Simulation summary

1. Ca1 Cu1 Pd1 Sr1 [Amm2]: r2SCAN meta-GGA E_hull 30 meV/atom, crystal binding energy relative to isolated atoms 3.34 eV atom⁻¹, DOS at E_F 0.43 per eV per atom, unrenormalized Sommerfeld coefficient γ_0 4.04 mJ/(mol K²), theoretical density 4.83 g/cc
2. La2NiSn [Pnma]: r2SCAN meta-GGA E_hull 0.0 meV/atom, crystal binding energy relative to isolated atoms 4.61 eV atom⁻¹, DOS at E_F 0.48 per eV per atom, unrenormalized Sommerfeld coefficient γ_0 4.52 mJ/(mol K²), theoretical density 6.71 g/cc, DFT+SOC formation energy -0.672 eV atom⁻¹
3. Ge2 Hf2 Nb1 [P4/mbm]: r2SCAN meta-GGA E_hull 0.0 meV/atom, crystal binding energy relative to isolated atoms 6.13 eV atom⁻¹, DOS at E_F 0.36 per eV per atom, unrenormalized Sommerfeld coefficient γ_0 4.30 mJ/(mol K²), theoretical density 10.98 g/cc, DFT+SOC formation energy -0.748 eV atom⁻¹
4. Ge2 Li4 N6 Yb3 [C2/m]: r2SCAN meta-GGA E_hull 195 meV/atom, crystal binding energy relative to isolated atoms 4.02 eV atom⁻¹, DOS at E_F 0.10 per eV per atom, unrenormalized Sommerfeld coefficient γ_0 3.5 mJ/(mol K²), theoretical density 7.28 g/cc, DFT+SOC formation energy -0.750 eV atom⁻¹
5. Zr3MnB7 [Cmcm]: r2SCAN meta-GGA E_hull 73 meV/atom, crystal binding energy relative to isolated atoms 6.67 eV atom⁻¹, DOS at E_F 0.21 per eV per atom, unrenormalized Sommerfeld coefficient γ_0 5.5 mJ/(mol K²), theoretical density 6.07 g/cc
6. cubic Laves phase TaCr2: r2SCAN meta-GGA E_hull 60 meV/atom, crystal binding energy relative to isolated atoms 4.92 eV atom⁻¹, DOS at E_F 0.82 per eV per atom, unrenormalized Sommerfeld coefficient γ_0 5.79 mJ/(mol K²), theoretical density 11.56 g/cc, DFT+SOC formation energy 0.052 eV atom⁻¹ [expt.: formation enthalpy = -27 kJ/mol (at 298 K, from earlier thermochemical measurements); TaCr2 (C14, P63/mmc): density = 11.2 g/cm³]
7. Ce3 Ni2 Sn7 [Cmmm]: r2SCAN meta-GGA E_hull 0.0 meV/atom, crystal binding energy relative to isolated atoms 4.28 eV atom⁻¹, DOS at E_F 0.42 per eV per atom, unrenormalized Sommerfeld coefficient γ_0 12.0 mJ/(mol K²), theoretical density 7.84 g/cc
8. Fe5 Ga1 [C2/m]: r2SCAN meta-GGA E_hull 0.0 meV/atom, crystal binding energy relative to isolated atoms 4.45 eV atom⁻¹, DOS at E_F 0.47 per eV per atom, unrenormalized Sommerfeld coefficient γ_0 6.66 mJ/(mol K²), theoretical density 8.07 g/cc
9. Ag3 F12 K4 Rb1 [Im-3]: r2SCAN meta-GGA E_hull 57 meV/atom, crystal binding energy relative to isolated atoms 3.30 eV atom⁻¹, DOS at E_F 0.75 per eV per atom, unrenormalized Sommerfeld coefficient γ_0 35.4 mJ/(mol K²), theoretical density 3.50 g/cc
10. Ir2 Ni4 Rh3 [C2/m]: r2SCAN meta-GGA E_hull 55 meV/atom, crystal binding energy relative to isolated atoms 5.42 eV atom⁻¹, DOS at E_F 1.13 per eV per atom, unrenormalized Sommerfeld coefficient γ_0 23.94 mJ/(mol K²), theoretical density 13.45 g/cc, DFT+SOC formation energy 0.033 eV atom⁻¹
11. LaMg2Si2 [I4/mmm]: r2SCAN meta-GGA E_hull 21 meV/atom, crystal binding energy relative to isolated atoms 3.84 eV atom⁻¹, DOS at E_F 0.42 per eV per atom, unrenormalized Sommerfeld coefficient γ_0 5.00 mJ/(mol K²), theoretical density 3.74 g/cc
12. BaPd2SnS4 [I-42m]: r2SCAN meta-GGA E_hull 111 meV/atom, crystal binding energy relative to isolated atoms 4.07 eV atom⁻¹, DOS at E_F 0.22 per eV per atom, unrenormalized Sommerfeld coefficient γ_0 4.08 mJ/(mol K²), theoretical density 5.41 g/cc, DFT+SOC formation energy -0.898 eV atom⁻¹